LiNi<sub>2</sub>H<sub>3</sub>P<sub>4</sub>O<sub>14</sub> (space group Cc, no. 9) by r2SCAN+U (remark: the magnetic order is undecided) -> highest magnetic moment on any atom 1.74 μB, volume magnetization μ<sub>0M</sub> 0.18 T, ferromagnetic stabilization energy relative to the lowest competing magnetic order 0.0 meV per magnetic atom
Na2GeS3 (space group P21/c), (100) surface by the study of adsorption in HSE06 (starting from r2SCAN+rVV10's structures) -> hydrogen adsorption energy calculated with the HSE06 hybrid functional 1.02 eV
Pt3ZnB (space group R-3m) by DFT-r2SCAN -> G-modulus 67 GPa, modulus of elasticity in tension 178 GPa
YBr<sub>3</sub> (space group R-3, no. 148) by r2SCAN+rVV10 -> effective hole mass parallel to the ab plane 3.6 m_e, hole effective mass along c 0.67 m_e
La<sub>3</sub>YS<sub>4</sub> (space group Cmmm, no. 65) by DFT-r2SCAN -> imaginary part of the dielectric constant due to interband transitions at 3 eV 1.9, imaginary part of the dielectric constant due to interband transitions at 5 eV 4.0
Ca<sub>6</sub>TiO<sub>8</sub> (space group Fm-3m, no. 225), absolute temperature 600 K by DFT-r2SCAN -> median free path ℓ of the phonons that carry heat 23 nm, median group velocity v<sub>g</sub> of the heat carriers 4.5 km s⁻¹, median phonon lifetime (heat-carrying modes) 4.1 ps
Al<sub>2</sub>CO (space group R-3m, no. 166) by an optimally tuned hybrid (PBE-based) -> calculated E<sub>g</sub>^dir − E<sub>g</sub> (optimally tuned hybrid) 0.00 eV, tuned short-range Hartree–Fock exchange fraction 22.8 %, mean-square spread of the Wannier orbital chosen for optimal tuning 2.19 Å²
Hf<sub>4</sub>PdAl (space group I422, no. 97) by PET-OMat-S (machine-learned potential) (remark: without LO-TO splitting) -> highest-frequency Γ mode without LO–TO splitting 338 cm⁻¹
BaPd<sub>2</sub>S<sub>4</sub> (space group P2<sub>1</sub>/m, no. 11), bromine replacing sulfur (BrS), at (0.8, 0.25, 0.51), Wyckoff 2e, for the growth condition that minimizes the defect's E<sub>f</sub> by r2SCAN with HSE06 band edges -> defect formation energy of the +1 charge state for E<sub>F</sub> at the valence band edge 0.34 eV, defect formation energy of the 0 charge state for E<sub>F</sub> at the valence band edge 1.21 eV, defect formation energy of the -1 charge state for E<sub>F</sub> at the valence band edge 2.58 eV
Sr2PtTeO6 (space group C2/m) by DFT-HSE06 -> calculated band-gap energy 3.24 eV
CsLi<sub>2</sub>I<sub>2</sub>Cl (space group Cmcm, no. 63) by r2SCAN+rVV10 -> Cl-site V<sub>zz</sub> -2.85 ×10²¹ V/m², EFG asymmetry parameter η at the Cl site 0.60, magnitude of e²qQ/h at the Cl site 5.62 MHz, max. NQR freq. (Cl) 2.98 MHz
Bi4Te3S3 (space group Pmn21), +1.5% shear strain between [010] and [100] by optB88-vdW -> calculated minimum direct band gap 0.800 eV; vs measured: unstrained Bi2Te1.5S1.5 (alloy, R-3m): band gap 0.2 eV (ARPES at 10-80 K)
Na<sub>2</sub>HfWO<sub>6</sub> (space group R-3, no. 148) by r2SCAN shifted to the HSE06 gap -> threshold energy for direct absorption of 1 per micrometer 4.21 eV, calculated excess of the optical onset over the energy gap 0.32 eV, threshold energy for direct absorption of 10 per micrometer 4.42 eV, α<sub>direct</sub> at λ = 589 nm 0.00 per μm, maximum theoretical PV efficiency for a 0.5-micrometer-thick absorber (direct absorption only) 0.0 %
BaHSI (space group P6<sub>3</sub>mc, no. 186) by DFT-PBEsol -> atomic volume 32.3 Å3/atom
InSnSe2 (space group R-3m), 119Sn Mössbauer spectrum by r2SCAN+rVV10 -> isomeric shift of Sn referred to CaSnO<sub>3</sub> or SnO<sub>2</sub> 3.55 mm/s, nuclear quadrupole splitting of Sn 0.04 mm/s, Sn-site V<sub>zz</sub> -0.50 ×10²¹ V/m², EFG asymmetry parameter η at the Sn site 0.00
HfGe<sub>2</sub> (space group Cmcm, no. 63), under uniaxial strain of +2% in the [001] direction, other dimensions fixed by DFT-r2SCAN -> lowest optical-branch frequency at the BZ center (negative for an imaginary mode) 63.64 cm⁻¹